- Ge7Sn5 (P-4m2, no. 115), P-for-Ge substitution (site 4 of 4), substitution level 1/14: r²SCAN density of states within about 0.4 eV of the Fermi level 0.185 states/eV per atom
- InLuMg2Y2 (P-3m1, no. 164), +0.75% equibiaxial strain in (0001): PET-OMAD-S (machine-learned potential) lowest optical phonon at the zone centre (negative if imaginary) 66.68 cm⁻¹
- GaAlSb2 (P-4m2), Mg on Ga's site, in the growth that favours it most: r2SCAN+rVV10 with HSE06 band edges formation energy with Fermi level in mid gap 0.31 eV
- strontium zinc niobate (01-11) surface (P-3m1, no. 164), top layer Sr3O3, then ZnNb2O6 and, on the other side, top layer ZnNb2O6, then Sr3O3: r²SCAN mean surface energy 1.19 J/m², filled surface states above valence top 0.57 eV, mean tensile surface stress averaged over directions 1.5 N/m
- Co4Ga6NiPt (I4/mmm, no. 139), pressure: 10 GPa: PET-OMat-S (machine-learned potential) (remark: without LO-TO splitting) top optical phonon 301 cm⁻¹
- MgBeTe2 (I-42d): r2SCAN+rVV10 volume 27.4 Å³ per atom
- CuTe2Ti6 (P-62m, no. 189): r²SCAN energy of formation -0.42 eV per atom
- As2Mn3SiTi3 (P-62m, no. 189), Al-for-As substitution, substitution level 1/6: GGA-PBEsol (remark: doubtful: it relaxed to a cell whose proportions differ from the given one's by over 8%) density of states within about 0.4 eV of the Fermi level 0.757 states/eV per atom, spin polarisation near the Fermi level 1.82 %, net spin moment of the cell 0.137 μB, largest spin moment on one atom 0.029 μB
- InNi2Pr (Pmma, no. 51): r²SCAN elastic constant (C11) 156 GPa, elastic constant (C12) 67.0 GPa, elastic constant (C13) 36.6 GPa, elastic constant (C22) 152 GPa, elastic constant (C23) 69.3 GPa, elastic constant (C33) 143 GPa
- GaN/Sc2Si2O7 interface: r²SCAN (remark: a learned potential made the glass) insulator density 2.704 g/cm³, insulator's optical permittivity 2.813
- AlIn2P3 (I-4m2, no. 119): PBEsol, with HSE06's band energies acoustic phonons' share of the electrons' resistance, to the nearest 5% 0.00 %, momentum relaxation time of electrons 170 fs, electron mobility from full matrix elements, along the best axis 2200 cm²/(V s), size of the Seebeck coefficient with 10¹⁸ electrons per cm³, by that model 200 μV/K, electrons' density-of-states mass on HSE06's bands 0.14 mₑ, electron mobility in the basal plane, where the crystal is tetragonal, trigonal or hexagonal 2200 cm²/(V s)
- Na4PuO4(OH)3·2H2O (P-1, no. 2): r²SCAN elastic constant (C24) -1.0 GPa, elastic constant (C25) -0.2 GPa, elastic constant (C26) -0.6 GPa, elastic constant (C34) -4.7 GPa, elastic constant (C35) -2.1 GPa, elastic constant (C36) 1.9 GPa
- Cu2GaInS4 (I-4, no. 82): HSE06 calculated band gap 1.67 eV
- AuC2Rb (P4/mmm, no. 123), under uniaxial strain of -3% in the [001] direction: r²SCAN lowest optical phonon at the zone centre (negative if imaginary) 32.30 cm⁻¹, mean electronic relative permittivity 4.095, long-wavelength refractive index (mean over directions) 2.024, birefringence (extraordinary less ordinary index) 1.004
- HfO4V (Pca2_1, no. 29): r2SCAN+U volume 10.6 Å³ per atom
- Nb14S5 (100) surface (Pnma, no. 62): r²SCAN surface energy 1.69 J/m²
- BiMnCl6 (C2): r2SCAN+U+rVV10 nearest neighbours (Mn–Cl) 2.28 Å, nearest neighbours (Bi–Cl) 2.64 Å
- GeLi2Se4U (P2/m, no. 10): r²SCAN energy of formation -1.17 eV per atom
- CdF4Na2 (Fd-3m, no. 227): r²SCAN shear modulus 6 GPa, Young's modulus 17 GPa
- AgAlCr4S8 (F-43m), at 600 K: r²SCAN cubic forces at classical thermal displacements percent of harmonic 23, four phonon percent of heat carrying phonons scattering 11, tunnelling percent of conductivity 6
- HfIr6Sc5 (Immm, no. 71): r²SCAN absorption of a small sphere in water (400 to 700 nm) 20 μm²/μm³, absorption of a small sphere in water (700 to 1350 nm) 5.2 μm²/μm³
- Cu2InPt5 (Pbam, no. 55): r²SCAN mean Bader basin volume (Pt) 17.1 Å³, mean Bader basin volume (Cu) 10.5 Å³, mean Bader basin volume (In) 13.2 Å³
- F5FeRb2 (Pnma, no. 62): r2SCAN+U shifted to the HSE06 gap onset of direct absorption at 1 per μm 5.24 eV, calculated onset above band gap 0.03 eV, onset of direct absorption at 10 per μm 6.09 eV, direct absorption at 589 nm 0.00 per μm, efficiency of an ideal solar cell 0.5 μm thick by direct absorption 0.0 %
- Ag2Pt7Y3 (R-3m, no. 166): r²SCAN interband ε2 (0.5 eV) 84, interband ε2 (0.75 eV) 59, interband ε2 (1 eV) 44, interband ε2 (1.25 eV) 37, interband ε2 (1.5 eV) 31, interband ε2 (2 eV) 22
- FePd2Pt8 (C2/m, no. 12): r²SCAN calculated band gap 0.00 eV
- Ba2Ca7Cd2Sr (I4mm, no. 107): GGA-PBEsol lowest optical phonon at the zone centre (negative if imaginary) 37.77 cm⁻¹
- magnesium sulfate (Pnma, no. 62), interstitial Cu: r2SCAN with HSE06 band edges (remark: further charges may be stable) zero phonon line (electron capture at charge +2) 5.90 eV, relaxation energy (electron capture at charge +2) 1.46 eV, mean phonon energy (electron capture at charge +2) 76 meV, lower bound on the Huang Rhys factor (electron capture at charge +2) 19.2, classical barrier to nonradiative capture (electron capture at charge +2) 3.39 eV, emission peak if radiative (electron capture at charge +2) 4.44 eV
- yttrium nickel borocarbide (I4/mmm, no. 139): GGA-PBEsol bulk modulus 200 GPa [expt.: bulk modulus 180 GPa (body-centred tetragonal borocarbide, single crystal, resonant ultrasound spectroscopy)]
- BaLa2O7Sc2 (P4_2/mnm, no. 136), K-for-Ba substitution, under the most favorable growth conditions for the defect: r2SCAN with HSE06 band edges formation energy with Fermi level at valence band top (charge +1) 1.18 eV, formation energy with Fermi level at valence band top (charge 0) 1.17 eV, formation energy with Fermi level at valence band top (charge -1) 1.92 eV
- MoO36W11 (Pmmm, no. 47): r²SCAN field gradient Vzz (Mo) -4.16 ×10²¹ V/m², field gradient's asymmetry (Mo) 0.62, quadrupole coupling size (Mo) 2.21 MHz, highest NQR line (Mo) 0.623 MHz
- Mo3N2 (R-3m, no. 166): RPA on RPBE's orbitals, for r2SCAN+rVV10's lowest face surface energy by the RPA 2.93 J/m²
- CrF9Mo2 (Cmcm, no. 63): r2SCAN+U shear modulus 24 GPa, Young's modulus 57 GPa